Compound & Space group & System & Method & Remark & Average volume per atom [A^3/atom] & observed \\
\hline
Rb$_3$Sb$_3$Sn & Cm & - & r²SCAN+rVV10 & - & 40 & - \\
Sc$_2$Sn & P$\bar{6}$2m & - & r²SCAN & - & 24 & - \\
Al$_2$CoFeIr$_2$Sc$_2$ & P$\bar{4}$m2 & - & HSE06 & doubtful & 15 & - \\
MgZnSeTe & Cc & - & r²SCAN & - & 28 & - \\
CClF$_3$ & Cmc2$_1$ & at 4.5 GPa & MACE-MPA-0+D3(BJ) (machine-learned potential) & - & 13 & - \\
Bi$_{12}$CO$_{20}$ & R3 & - & HSE06 & - & 16 & - \\
BrCl$_2$Pu & Cc & - & r²SCAN+U & - & 35 & - \\
NiSO4 & P21/m & - & r²SCAN+U+rVV10 & - & 11 & NiSO4 (Cmcm): volume = 10.68 Å³/atom (diffraction) \\
GaS$_3$Sb & R3c & - & r²SCAN & - & 23 & - \\
Cu$_9$Mg$_2$Y & P6$_3$/mmc & - & r²SCAN & - & 14 & - \\
Ag2GeO3 & Cc & - & r²SCAN & - & 15 & - \\
AgCsSSe$_2$Zr & P2$_1$/m & - & r²SCAN+rVV10 & - & 28 & - \\
AgBr$_6$Hg$_2$Li & R$\bar{3}$ & - & r²SCAN+rVV10 & - & 27 & - \\
B2 RhY & Pm-3m & - & SCAN & - & 20 & volume = 19.77 Å³/atom (diffraction) \\
F$_5$NaORb$_2$V & I4mm & - & r²SCAN+U & - & 15 & - \\
BC$_2$V$_6$ & R$\bar{3}$ & +1% biaxial strain in the (0001) plane & r²SCAN & - & 11 & - \\
β-Cl$_2$Mg & - & - & LDA & - & 21 & volume = 22.68 Å³/atom (diffraction) \\
Ba$_4$GaHg$_3$ & Pmm2 & - & HSE03 & - & 38 & - \\
C14H8N2Se3 & Pca21 & at 8 GPa & r²SCAN+D3(BJ) & doubtful: the cell isn't fully relaxed & 9 & C14H8N2Se3 (Pca21) at ambient pressure: volume = 12.67 Å³/atom (296 K, diffraction) \\
Cl$_6$Hg$_3$Se$_2$U & C2/m & - & r²SCAN+rVV10 & - & 29 & - \\
AuYZn$_3$ & Cmcm & - & r²SCAN & - & 19 & - \\
ScRh3 & Pm-3m & - & PBE0 & - & 15 & volume = 14.81 Å³/atom (diffraction) \\
BCuS$_4$Zn$_2$ & I$\bar{4}$ & - & vdW-DF-cx+U & - & 16 & - \\
Ca$_3$Cu$_2$Sn$_3$ & Cmcm & - & r²SCAN & - & 24 & - \\
Ag$_2$BeS$_4$Si & I$\bar{4}$ & - & r²SCAN & - & 19 & - \\
Gd$_3$Nb$_4$O$_3$ & Cm & - & r²SCAN & - & 18 & - \\
La6Cu3Ni & Amm2 & - & HSE12s+SOC & - & 28 & - \\
Mn$_7$Pd & Fm$\bar{3}$m & -1% biaxial strain in the (001) plane & SevenNet-l3i5 (machine-learned potential) & - & 11 & - \\
ordered Zn$_{0.5}$Hg$_{0.5}$Se & Cm & +2% uniaxial strain along [001] & Stillinger-Weber (force field) & - & 25 & - \\
Cr5NiIr6 & Immm & - & r²SCAN & - & 13 & - \\
Xe & Im-3m & - & LDA & - & 51 & - \\
PbRb$_2$Sb$_2$Sr & Ibam & - & r²SCAN+rVV10 & - & 42 & - \\